Formula; Symmetry; Case; Functional; Remark; Result; lab value
cubic carbon (C); Fd3̄m, #227; Mg–C defect pair (Mg_C–Cᵢ); HSE06; -; "(2-/-) CTL above the VBM 4.48 eV; (2-/-) CTL below the CBM 0.83 eV"; -
Cu(HSO4)2; P21/c; -; r2SCAN; -; "energy above the convex hull 0.0 meV per atom; cohesion energy 4.07 eV per atom; ρ 2.86 g cm⁻³"; -
orthorhombic Mg₂Cu; Fddd, #70; neutral vacancy on the Mg sublattice (V_Mg) (site 1 of 2), 36-atom cell, Cu-rich; mBEEF; doubtful: it includes the strain energy of another functional's geometry; E_f 1.18 eV; -
trigonal TlCdRhCl₆; P312, #149; +1% biaxial strain in the (10-10) plane; GW (G0W0@PBEsol); -; calculated min. direct gap 3.363 eV; -
tetragonal VFeIr₆; P4/mmm, #123; -; r2SCAN with spin–orbit coupling; -; "orbital contribution to the Fe magnetic moment with spins oriented along the c axis 0.080 Bohr magnetons; μ_orb of Fe (spins ∥ a) 0.078 Bohr magnetons"; -
Cd2B2O5; P-1; O vacancy, site 2i at 0.27 0.7 0.06, in the growth that favours it most; r2SCAN with HSE06 band edges; further charges may be stable; "defect formation energy of the +2 charge state for E_F at the valence band edge -2.52 eV; defect formation energy of the +1 charge state for E_F at the valence band edge 0.30 eV; defect formation energy of the 0 charge state for E_F at the valence band edge 2.65 eV"; -
antifluorite sodium oxide; -; -; r2SCAN; -; incompressibility 53 GPa; bulk modulus = 55.6 GPa (synchrotron powder X-ray diffraction in a diamond anvil cell)
orthorhombic BaMgAg; Pnma, #62; In at the Mg position (In_Mg), 1 in 8; PBEsol; -; DOS within ~0.4 eV of E_F 0.666 states/eV per atom; -
monoclinic Sn₃Ge₃Se₂S₂Te₂; Cm, #8; -; PBEsol; -; volume 24.8 Å³/atom; -
hexagonal C(0001) on top of LaBO₃(100); -; -; r2SCAN+rVV10; this method failed a lab check: work of separation; interfacial work of separation 0.354 J m-2; -
Pb3O4; Pbam; -1.5% biaxial strain in the (100) plane; mBJ; -; calculated energy band gap 1.80 eV; unstrained Pb3O4 (red lead, P42/mbc): band gap = 2.14 eV
Ba8Pt3S; R-3m; -; r2SCAN+rVV10; -; "single-layer total magnetization 1.21 μB per formula unit; vertical distance between the top and bottom atoms of a layer 3.33 Å; relaxation strain of the exfoliated layer 0.2 %; stacking period per layer in the parent crystal 7.51 Å; closest interlayer contact distance 4.90 Å"; -
trigonal Ba₃Au₂Zn₂As₄; P3̄m1, #164; +3% uniaxial strain along [1-100], other dimensions held; SevenNet-l3i5 (machine-learned potential); -; "energy relative to the unstrained structure 6.278 meV per atom; uniaxial stress σ (positive in tension) 2.373 GPa"; -
orthorhombic WRuIr₂; Cmcm, #63; -; r2SCAN; -; "density of states at the Fermi level with spin-orbit coupling 0.39 per eV per atom; cohesive energy with SOC 6.98 eV per atom"; -
triclinic C₄H₁₆B₅NO₁₁; P1, #1; -; r2SCAN+rVV10 shifted to the HSE06 gap; -; "energy at which direct absorption first reaches 1 per micrometre 8.26 eV; calculated E_onset − E_g 1.00 eV; energy at which direct absorption first reaches 10 per micrometre 9.09 eV; absorption coefficient at 589 nm from direct transitions 0.00 per μm; η_max of an ideal 0.5 μm thick solar cell (direct transitions only) 0.0 %"; -
trigonal RbLiZnF₆; P312, #149; -1.5% uniaxial strain along [0001]; PET-OMAD-S (machine-learned potential); -; lowest optical phonon frequency at Γ (imaginary shown as negative) 64.10 cm^-1; -
rhombohedral ScAl₂CNO; R3̄m, #166; +3% uniaxial strain along [11-20]; M11; doubtful: the k-mesh, or the interpolation on it, may be too coarse; calculated energy band gap 7.56 eV; -
tetragonal Ba₆Cu₃N₅; P4₂mc, #105; -; r2SCAN shifted to the HSE06 gap; -; "calculated E_onset − E_g 0.54 eV; energy at which direct absorption first reaches 10 per micrometre 2.08 eV; absorption coefficient at 589 nm from direct transitions 11 per μm; η_max of an ideal 0.5 μm thick solar cell (direct transitions only) 19.2 %"; -
EuAgSF; P4/nmm; -; PBEsol+SOC; -; total magnetic moment per atom 1.72 Bohr magnetons per atom; -
rhombohedral BaAl₃Br₁₂; R3c, #161; -; r2SCAN+rVV10; -; "Al quadrupolar coupling magnitude 3.60 MHz; highest Al NQR frequency 1.06 MHz"; -
orthorhombic Sr₂Cu₂In; Immm, #71; -; r2SCAN; -; incompressibility 42 GPa; -
chalcopyrite copper aluminum disulfide; -; -; r2SCAN+rVV10; -; largest principal value of the r2SCAN BTE lattice thermal conductivity tensor at 300 K 7.71 W/(m·K); -
cubic Ag₃AsSe₄; P4̄3m, #215; neutral Ag on the Se site (Ag_Se), 32-atom cell, from the pure elements; HSE06; doubtful: it includes the strain energy of another functional's geometry; E_f 1.15 eV; -
Sc2Au3Ag; P4mm; -; SCAN+rVV10; -; DOS within ~0.4 eV of E_F 0.314 states/eV per atom; -